DFT results

Ni6SnSb (Fm-3m), 1/1 SL / LDA / theoretical electronic band gap: 0.00 eV
Ba2Te2SeS (P1), -1.2% biaxial strain in the (001) plane / HSE06 / theoretical electronic band gap: 1.28 eV
Na2AgAs (Cmcm) / HSE06 / theoretical electronic band gap: 1.24 eV
orthorhombic trizirconium tetranitride / HSE06 / theoretical electronic band gap: 2.01 eV; vs lab value: band gap 1.8 eV (optical absorption)
Cu2SiO3 (Cmc21), -1.6% biaxial strain in the (100) plane / HSE06+D3(BJ) / theoretical electronic band gap: 2.91 eV
thallous chloroplatinate (Fm-3m) / GW (G₀W₀@r2SCAN) / theoretical electronic band gap: 3.55 eV
RbMgScF6 (Imma) / r2SCAN / theoretical electronic band gap: 6.89 eV
Ag2Bi2Al2S3Cl8 (P-62c) / HSE06 / theoretical electronic band gap: 2.82 eV; vs lab value: band gap 2.2 eV (powder, diffuse reflectance)
CuHg2BS4 (I-4) / HSE06 / theoretical electronic band gap: 1.33 eV
Tl2POF5 (I4mm) / HSE06 / theoretical electronic band gap: 4.61 eV
Ge3Te2S (P-3m1) / HSE06 / theoretical electronic band gap: 0.38 eV
CsAlP2Se4S3 (C2) / HSE06 / theoretical electronic band gap: 2.99 eV
Ni2Ga2S5 (P63/mmc) / rev-vdW-DF2 / theoretical electronic band gap: 0.00 eV
C6H8CoO4 (C2/c) / HSE06 / theoretical electronic band gap: 4.34 eV
Li5Pd6Sn (Cmmm) / r2SCAN / theoretical electronic band gap: 0.00 eV
BaSrMgSi2O7 (P21) / r2SCAN / theoretical electronic band gap: 5.24 eV
Ti6C3O2 (C2/m) / TM / theoretical electronic band gap: 0.00 eV
HgRhF6 (R-3) / HSE06 / theoretical electronic band gap: 2.15 eV
Rb2NaEuCl6 (Fm-3m) / HSE06 / theoretical electronic band gap: 2.57 eV
K2Au2SnS4 (P-1), at the r2SCAN+rVV10 geometry / DD-r2SCANH with spin-orbit coupling / theoretical electronic band gap: 3.29 eV; vs lab value: band gap 2.75 eV (triclinic)
Pu2H5 (I41/amd) / HSE06 / theoretical electronic band gap: 0.00 eV
MgSiAsP (Cc) / HSE06 / theoretical electronic band gap: 1.86 eV
SrY2NiO5 (Pnma) / r2SCAN+U / theoretical electronic band gap: 2.33 eV
Rh3ZnIn2 (P4/mmm) / r2SCAN / theoretical electronic band gap: 0.00 eV
Ba2LaAg6, (10-10) film, about 7 Å thick ({11-20} on the underlying hexagonal axes), with Cd for the outermost Ag / LDA / theoretical electronic band gap: 0.00 eV
Na2Sc2MoO6 (C2/m) / HSE06 / theoretical electronic band gap: 1.70 eV
Sr3La3P3Te2Se (Cm) / HSE06 / theoretical electronic band gap: 1.53 eV
Bi8VSi7O28 (P1) / HSE06 / theoretical electronic band gap: 2.73 eV
C5H8N2 (P21/c) / HSE06 / theoretical electronic band gap: 5.68 eV
Ba8Y4Cu12O25 (Pmmm) / r2SCAN / theoretical electronic band gap: 0.00 eV
Rb3Pb2PaO6 (P-3m1) / HSE06 / theoretical electronic band gap: 3.75 eV
MnGa2TeSe3 (P1) / HSE06 / theoretical electronic band gap: 2.49 eV